## ordered ZnS₀.₈Te₀.₂ [P3m1], -3% uniaxial strain along [1-100]
Stillinger-Weber (force field) results
volume: 22 Å3/atom

## Ge4SSe2Te [Pm]
r²SCAN+rVV10+SOC results
volume: 24 Å3/atom

## C₂₆H₃₄Br₂N₂ [P1̄]
r²SCAN+rVV10 results
volume: 9 Å3/atom

## Al3PAsSb [P3m1]
PET-MAD-S 1.6 (machine-learned potential) results
volume: 24 Å3/atom

## Ba1 Cu1 Ir1 Zn1 [R3m]
r2SCAN results
volume: 23 Å3/atom

## I6 O18 Rb3 Y1 [P1̄]
r2SCAN results
volume: 18 Å3/atom

## Ba2As [P-3m1]
r²SCAN+rVV10 results
volume: 53 Å3/atom
experimental value: Ba2As (I4/mmm): volume 38.07 Å³/atom (diffraction)

## Ca1 Pd1 Si1 [P2₁/c]
r2SCAN results
volume: 20 Å3/atom